At the hybrid DFT (HSE06) level, MoIrRu3Ni3 in P-4m2 shows a density of states within about 0.2 eV of the Fermi energy of 0.689 states/eV per atom.
According to DFT (r2SCAN), Sr2AuGe in P21/m, #11 has a N(EF) with SOC of 0.53 per eV per atom.
According to DFT (r2SCAN), wurtzite BeSe has a modulus of elasticity in shear of 56.2 GPa, an E of 136 GPa, a Poisson's ratio of 0.21, a calculated density of 4.24 g cm⁻³, a K of 79.4 GPa and an elastic anisotropy (universal index) of 0.16. Measurements on BeSe (sphalerite, F-43m) find a density of 4.315 g/cm³. Measurements on BeSe (zincblende, F-43m) find a bulk modulus of 92 GPa.
According to DFT (r2SCAN), the (Al_C–H_i) defect complex in C in Fd-3m, #227 has a charge-state transition level (0/-1) referenced to the VBM of 3.70 eV and a charge-state transition level (-1/-2) referenced to the VBM of 4.31 eV.
At the DFT (r2SCAN) level, Cs2TlGaF6 in Fm-3m, #225 shows a convex hull distance ΔE_hull of 0.0 meV/atom, a cohesive energy (E_coh) of 4.00 eV atom⁻¹, a calculated density of 5.65 g cm⁻³ and a spin-orbit-corrected formation energy per atom of -2.822 eV atom⁻¹.
At the r²SCAN shifted to the HSE06 gap + SOC level, Na4Pa3TaN8 in R-3m, #166 shows a real part of the refractive index at 589 nm with the electric field perpendicular to c of 2.79 and a refractive index for 589 nm light polarised parallel to the c-axis of 2.23.
According to r²SCAN+U, Fe2PaWO8 in I-4m2, #119 has an avg. Bader vol. (Fe) of 11.1 Å3, an avg. Bader vol. (Pa) of 15.1 Å3, an avg. Bader vol. (W) of 8.3 Å3 and an avg. Bader vol. (O) of 12.6 Å3.
According to r²SCAN+rVV10, Au3Sn2Sb2 in C2/m, #12 has a ħω_p (intraband, unscreened) of 5.95 eV, a smallest principal value of unscreened ħω_p of 4.81 eV, a lowest bulk plasmon energy of 12.75 eV, a localized surface plasmon resonance quality factor −ε1/ε2 at 633 nm of 0.56, a total solar absorptance of an opaque surface of 27 % and a T_vis of a 10 nm film of 16 %.
At the DFT (r2SCAN) level, Ti3Mn2Si3 in Cmcm, #63 shows a maximum integrated spin magnetization within an atomic sphere of 2.52 μ_B and a relative energy of the lowest-lying non-altermagnetic spin structure (lowest altermagnet taken as zero) of -56 meV per magnetic atom.
At the DFT-PBEsol level, Fe3Ni3Sb2As in P-6 (remark: not the ground state) shows a volume of 14 A^3/atom.
According to DFT (r2SCAN), Sc2W3O12 in Ia-3d, #230 has a calculated density of 4.83 g cm⁻³, an energy relative to the most stable decomposition products of 55 meV/atom and a cohesive energy (E_coh) of 6.62 eV atom⁻¹. Experiment gives Sc2W3O12 (Pbcn) a density of 4440 kg/m³.
At the hybrid DFT (HSE06) level, SrTiSb in I4/mmm, #139 (-0.5% (110) biaxial strain) shows a theoretical band gap of 0.0 eV.
At the DFT (r2SCAN) level, HfCuSiAs in P4/nmm, #129 (remark: without LO-TO splitting) shows a highest Γ-point phonon frequency of 321 cm⁻¹.
At the DFT (r2SCAN) level, BaSr2O3 in Immm shows an rms vibrational amplitude of Ba in the a direction at 298 K of 0.090 Å, a √⟨u_b²⟩ of Ba at 298 K of 0.081 Å, a root-mean-square displacement of barium along the c axis at 298 K of 0.089 Å, an rms vibrational amplitude of Sr in the a direction at 298 K of 0.082 Å, a √⟨u_b²⟩ of Sr at 298 K of 0.088 Å and a root-mean-square displacement of strontium along the c axis at 298 K of 0.082 Å.
At the r²SCAN+D3(BJ) level, 3R-Ta2CS2 in R-3m (+2% biaxial strain in the (0001) plane) shows a density of states within about 0.2 eV of the Fermi energy of 0.268 states/eV per atom, an E_strain of 13.39 meV/atom and a ⟨σ∥⟩ (tension positive) of 6.704 GPa.
According to r²SCAN+U, MnTiSb2O8 in Cmmm, #65 has a 44 component of the elastic stiffness tensor in Voigt notation of 78.3 GPa, a 55 component of the elastic stiffness tensor in Voigt notation of 116 GPa and a 66 component of the elastic stiffness tensor in Voigt notation of 42.4 GPa.
At the DFT (r2SCAN) level, Rh2Zn in C2/m shows a ħω_p (intraband, unscreened) of 4.22 eV, a smallest principal value of unscreened ħω_p of 2.77 eV, a lowest bulk plasmon energy of 22.50 eV, a localized surface plasmon resonance quality factor −ε1/ε2 at 633 nm of 0.35, a total solar absorptance of an opaque surface of 31 % and a T_vis of a 10 nm film of 14 %.
According to DFT (r2SCAN), NiGe in P213, #198 has a volume of 13 A^3/atom. In experiments on NiGe (Pnma), the volume is 13.40 Å³/atom (diffraction).
According to DFT (r2SCAN), Y2MgCu3Ge4 in P-4m2 (remark: metallic, and in good metals electrons carry most of the heat) has a longitudinal sound velocity vL of 4.85 km/s, an average sound speed v_avg of 2.85 km/s, a θ_Debye of 325 K and a theoretical minimum κL of 0.81 W m⁻¹ K⁻¹.
According to DFT (r2SCAN), BaCaGa2 in Pnma, #62 has a Re(ε) at 633 nm of 2.9 and an imaginary part of the relative permittivity at 633 nm of 20.
At the r²SCAN + SOC level, holes in WMoSe3S in P-6m2 (remark: The undoped crystal's own electrons and holes change the coefficient by 10 μV/K or more up to 10¹⁸ per cm³ at 600 K and up to 10¹⁹ at 900 K, and the second set's often at heavier doping and lower temperature too. Those values, of which some even have their sign reversed, hang on the gap, and on giving electrons and holes the same relaxation time. r2SCAN usually makes a gap too narrow. HSE06 gives these bands a gap of 0.79 eV) shows a 300 K Seebeck coefficient when doped to 1e+18 carriers per cubic centimeter of 454 μV/K, a 300 K Seebeck coefficient when doped to 1e+19 carriers per cubic centimeter of 261 μV/K, a 300 K Seebeck coefficient when doped to 1e+20 carriers per cubic centimeter of 107 μV/K and a 300 K Seebeck coefficient when doped to 1e+21 carriers per cubic centimeter of 35 μV/K.
At the r²SCAN+rVV10 level, demicheleite-(I) (BiSI) (temp. 300 K) shows a median group velocity of heat-carrying phonons along the direction of highest thermal conductivity of 1.1 km/s and a median lifetime of phonons carrying heat along the best-conducting direction of 8.3 ps.
According to r²SCAN+rVV10, the (001) surface of Ag2Te3S in Cc (ending in half a plane of Te over Ag) has an electron work function of 4.7 eV.
At the DFT (r2SCAN) level, wadeite-type Rb2SnSi3O9 shows a number of 4p electrons per rubidium atom in filled states of 6.0, an occupied Rb 4p band centre relative to the VBM of -8.62 eV, a number of 5s electrons per tin atom in filled states of 0.6, an occupied Sn 5s band centre relative to the VBM of -7.11 eV, a number of 5p electrons per tin atom in filled states of 0.9 and an occupied Sn 5p band centre relative to the VBM of -4.43 eV.
At the r²SCAN+rVV10 level, TlTaOCl4 in C2, #5 shows a theoretical band gap of 2.4 eV.
At the r²SCAN with HSE06 band edges level, Al on Zn's site in stannite Cu2ZnGeSe4 in I-42m (in the growth that favours it most) shows a midgap formation energy of 0.42 eV.
According to r²SCAN+rVV10, C19H13N3 in P-1 has an enthalpy of formation of 0.2 eV atom⁻¹.
At the DFT-PBEsol level, Sc3Mo in Immm, #71 shows a density of states within about 0.2 eV of the Fermi energy of 1.135 states/eV per atom and a mean Fermi velocity ⟨vF⟩ of 2.317 10⁵ m/s.
According to DFT (r2SCAN), Hf4InC2P in P-6m2, #187 has a N(EF) with SOC of 0.36 per eV per atom.
According to DFT (r2SCAN), Sc3IrAg2(001) in Cmmm, #65 (3 Sc termination above Ir2Ag) has an electron work function of 3.3 eV.
According to DFT (r2SCAN), LiHfO(PO4) in C2/c, #15 has a convex hull distance ΔE_hull of 38 meV/atom, a cohesive energy (E_coh) of 6.19 eV atom⁻¹, a calculated density of 4.96 g cm⁻³ and a spin-orbit-corrected formation energy per atom of -2.994 eV atom⁻¹.
At the DFT (r2SCAN) level, ScCr6Ge6 in Amm2 shows a phonon cutoff frequency of 342 cm⁻¹, a phonon band center of 188 cm⁻¹, a θD (from mean phonon frequency) of 361 K, a largest phonon band gap of 0 cm⁻¹, a zero-point energy (ZPE) of 35.0 meV/atom and a constant-volume specific heat capacity at 298 K of 0.379 J/(g K).